Calculated properties

[r2SCAN+U] Mn4B6O13 in I-43m: largest local moment = 4.07 μ_B, magnetisation μ_0M = 0.00 T, E(lowest non-FM order) − E(FM) = -44 meV per magnetic atom
[DFT (r2SCAN)] CoBa2SbO6 in P4/mmm: largest local moment = 2.87 μ_B, magnetisation μ_0M = 0.00 T, E(lowest non-FM order) − E(FM) = -172 meV per magnetic atom
[r2SCAN+U] CrFe4Ra3O12 in C2: largest local moment = 3.66 μ_B, magnetisation μ_0M = 0.00 T, E(lowest non-FM order) − E(FM) = -322 meV per magnetic atom
[r2SCAN+rVV10] PtPd2Cu3Tl2O8 in C2/c: largest local moment = 0.53 μ_B, magnetisation μ_0M = 0.00 T, E(lowest non-FM order) − E(FM) = -35 meV per magnetic atom
[DFT (PBE)] Rh2CoNb5 in P-4m2: largest local moment = 0.55 μ_B, magnetisation μ_0M = 0.00 T, unsigned degree of spin polarisation at E_F = 0.0 %, E(lowest non-FM order) − E(FM) = -0.5 meV per magnetic atom
[r2SCAN+U] FeAs2O7 in C2 (remark: the magnetic order is undecided): largest local moment = 3.66 μ_B, magnetisation μ_0M = 0.38 T, unsigned degree of spin polarisation at E_F = 100 %, E(lowest non-FM order) − E(FM) = 3 meV per magnetic atom
[DFT (r2SCAN)] CoFe3P2 in Amm2: largest local moment = 2.41 μ_B, magnetisation μ_0M = 0.98 T, unsigned degree of spin polarisation at E_F = 16 %, E(lowest non-FM order) − E(FM) = 57 meV per magnetic atom
[r2SCAN+rVV10] MnFeCoSi in F-43m: largest local moment = 2.80 μ_B, magnetisation μ_0M = 1.09 T, unsigned degree of spin polarisation at E_F = 99 %, E(lowest non-FM order) − E(FM) = 65 meV per magnetic atom; vs expt.: ordered moment 2.22 μB (polycrystal, for Mn, 295 K, XMCD sum rules), saturation moment per atom 1.025 μB (5 K, SQUID magnetometry)